Calculated properties

Crystal	Space group	System	Functional	Result	experiment
cesium chloride Cs4Cl5	Cmmm	-	DFT-PBE	density 2.68 g/cm3; decomposition energy ΔEd (compound minus competing phases) 18 meV atom⁻¹; cohesive energy (E_coh) 2.90 eV/atom	-
LaHSe	P-62m	-	DFT-PBE	magnetization M 0.00 μB per atom	-
silver rhodium tin selenide Ag2RhSnSe4	P2/m	-	DFT (r2SCAN)	G 23 GPa; elastic modulus (E) 63 GPa	-
Li5Bi6	Immm	-	DFT-PBEsol	ω_log 6.5 meV; clean-limit London penetration depth 32 nm; coherence length ξ of the defect-free superconductor 445 nm; superconducting gap anisotropy on the Fermi surface 37 %; electron–phonon coupling constant times mean square phonon energy 90 meV²	-
monoclinic Dy2O3	C2/m	-	DFT (r2SCAN)	density 9.04 g/cm3; decomposition energy ΔEd (compound minus competing phases) 29 meV atom⁻¹	Dy2O3 (Ia-3): density 8.16 g/cm³
B2AsSb	R3m	-	DFT-PBEsol	bulk modulus B 119 GPa	-
scandium tungsten aluminum carbide Sc2WAlC2	P63/mmc	-	r2SCAN, from the optical spectrum	free-carrier plasma energy 3.48 eV	-
NiCrF6	R-3	-	r2SCAN+U	density 3.99 g/cm3; decomposition energy ΔEd (compound minus competing phases) -31 meV atom⁻¹	-
intermetallic Li4Mg3Hg2	C2/m	-	DFT (r2SCAN)	cell volume per atom 19.5 Å³ per atom	-
intermetallic LaMg3	Fm-3m	-	DFT-PBEsol	DOS near EF (about ±0.2 eV) 0.521 states/eV per atom; average vF 5.389 10⁵ m/s; modulus of rigidity (Hill average) 27.64 GPa; isotropic Young's modulus in the Voigt–Reuss–Hill (VRH) scheme 67.32 GPa; stiffness matrix element C11 62.48 GPa; stiffness matrix element C12 28.38 GPa	-
LiV3O6	P-1	-	DFT (r2SCAN)	enthalpy of formation -2.55 eV/atom	-
iron fluoride Fe3F8	P-1	-	r2SCAN+U	magnetization M 0.36 μB per atom	-
Th2ScPSe4	C2/c	-	PBEsol, at 300 K with vibrations	vibrationally corrected PBEsol equilibrium volume at 300 K 24.50 Å³ per atom	-
Ba3B2O6	R-3c	-	r2SCAN+rVV10	computed Eg 4.94 eV	-
uranium vanadium fluoride UVF6	Fm-3m	-	r2SCAN+U	largest local moment 2.22 Bohr magnetons; μ_0M_s 0.38 T; lowest energy among non-FM spin configurations, referenced to FM 4 meV per magnetic atom	-
(H3O)Cl3·H2O	Pc	-	DFT (r2SCAN)	enthalpy of formation -0.76 eV/atom	-
titanium ruthenium silicide Ti4RuSi3	I4/mcm	-	DFT (r2SCAN)	density 5.33 g/cm3; cohesive energy (E_coh) 5.74 eV/atom; density of states at the Fermi energy 0.27 per eV per atom	-
neptunium iron germanide NpFe2Ge2	C2/m	-	DFT (r2SCAN)	largest local moment 3.73 Bohr magnetons; μ_0M_s 0.00 T; absolute spin polarisation at the Fermi level 0.0 %; lowest energy among non-FM spin configurations, referenced to FM -30 meV per magnetic atom	-
hafnium molybdenum oxide HfMo2O8	I-4m2	-	hybrid DFT (HSE06)	computed Eg 3.93 eV	-
intermetallic Mn6FeCo3	P4/nmm	-	DFT (r2SCAN)	density 7.39 g/cm3; cohesive energy (E_coh) 3.98 eV/atom; density of states at the Fermi energy 0.21 per eV per atom	-
strontium thorium zinc silicide SrThZn4Si4	P4/mmm	-	r2SCAN+rVV10	G 35 GPa; elastic modulus (E) 92 GPa	-
MoSTe	R3m	two-dimensional (2D) nanosheet, 1L	DFT (LDA)	cleaving energy 0.30 J/m2	-
sodium niobium selenide NaNbSe2	P63/mmc	-	DFT (r2SCAN)	decomposition energy ΔEd (compound minus competing phases) -31 meV atom⁻¹; cohesive energy (E_coh) 4.34 eV/atom	-
potassium lead telluride K2Pb2Te3	I213	-	hybrid DFT (HSE06)	computed Eg 1.38 eV	-
technetium bromide TcBr4	I4/mmm	-	r2SCAN+rVV10	largest local moment 2.27 Bohr magnetons; μ_0M_s 0.25 T; absolute spin polarisation at the Fermi level 100 %; lowest energy among non-FM spin configurations, referenced to FM 56 meV per magnetic atom	-
rubidium scandium oxide RbScO2	P63/mmc	-	r2SCAN, of the electrons alone, at long wavelengths	real part of the refractive index 1.940; birefringence 0.120	-
tantalum titanium niobium nitride TaTiNbN3	I4mm	-	DFT-PBEsol	lowest optical phonon frequency at Γ (imaginary shown as negative) 107.2 cm^-1	-
rock-salt LiCl	-	under 6 GPa pressure	HSE03	computed lowest direct band-gap energy E_dir 8.402 eV	LiCl (Fm-3m) at ambient pressure: band gap 9.4 eV
WSeBr4	Cm	-	r2SCAN+rVV10	cell volume per atom 29.8 Å³ per atom	-
cadmium telluride CdTe	-	-	r2SCAN+D4	cell volume per atom 34.8 Å³ per atom	volume 34.01 Å³/atom (diffraction)
Rb3MoO5H	C2	-	DFT (r2SCAN)	enthalpy of formation -2.00 eV/atom	-
(Br2)(Cl2)(ICl3)	P1	-	DD-r2SCANH with spin-orbit coupling	lowest direct band-to-band transition energy minus band gap in DD-r2SCANH 0.09 eV	-